DFT results

| compound | symmetry | system | method | volume [Å³/atom] | experiment |
|---|---|---|---|---|---|
| trigonal ordered Cs₁.₅Rb₁.₅Bi | P3m1 | - | r2SCAN | 55 | - |
| Heusler MnCo₂Ge | - | under biaxial strain of -0.8% in the (001) plane | PET-OMat-S (machine-learned potential) | 12 | - |
| orthorhombic Ca₂ScGaTe₅ | Cmc2₁ | - | r²SCAN+rVV10 | 30 | - |
| monoclinic ordered Sn₀.₅Ge₀.₅Se | Pm | - | rev-vdW-DF2 | 26 | - |
| V₂ZnC MAX phase | - | - | r2SCAN | 12 | - |
| tetragonal RbLiSnSb₂ | I4̄m2 | - | r²SCAN+rVV10 | 31 | - |
| orthorhombic ordered CaGa₀.₅Al₁.₅ | Pmm2 | - | r2SCAN | 23 | - |
| tetragonal TiVSn₄ | I4/mcm | - | r2SCAN | 22 | - |
| hexagonal V₃GaB₈ | P6̄m2 | - | r2SCAN | 9 | - |
| tetragonal NaTl₂TaSe₄ | I4̄2m | - | PET-OMat-S (machine-learned potential) | 31 | - |
| Rb3Co(NO3)Cl4 | Pnma | - | r²SCAN+U | 25 | volume 24.33 Å³/atom (173 K, diffraction) |
| C54 TiGe₂ | Fddd | - | SOGGA | 15 | volume 15.97 Å³/atom (diffraction) |
| Ca2CdIBr5 | Cm | +1.2% uniaxial strain along [010] | HSE06+D3(BJ) | 31 | - |
| SrCrSi4O10 | P4/ncc | - | r²SCAN+U | 14 | volume 13.50 Å³/atom (diffraction) |
| Rb4KH5 | R-3m | -3% biaxial strain in the (0001) plane | PBEsol | 24 | - |
| orthorhombic SrSe₃ | Pca2₁ | - | r²SCAN+rVV10 | 28 | - |
| CdZn6Se7 | R3m | +0.75% biaxial strain in the (0001) plane | r²SCAN+D3(BJ) | 23 | - |
| trigonal Nb₁₀Pb₇ | P3̄1m | - | PBEsol | 21 | - |
| full-Heusler Co₂FeAl | - | - | WC | 11 | - |
| rhombohedral CuAlSn₂O₆ | R3 | - | r2SCAN | 11 | - |
| MgAgSb | Pnma | - | r2SCAN | 22 | MgAgSb (I-4c2): volume 22.27 Å³/atom (diffraction) |
| SrCaPb2Se4 | Imma | - | HSE06 | 29 | - |
| wurtzite-stannite Ag₂HgSnSe₄ | - | +1% [010] uniaxial strain | PET-OMAD-S+D3(BJ) (machine-learned potential) | 26 | unstrained Ag2HgSnSe4 (Pmn21): volume 27.13 Å³/atom (diffraction) |
| monoclinic W₂ReS₄Se₂ | Cm | at a pressure of 4 GPa | vdW-DF2 | 20 | - |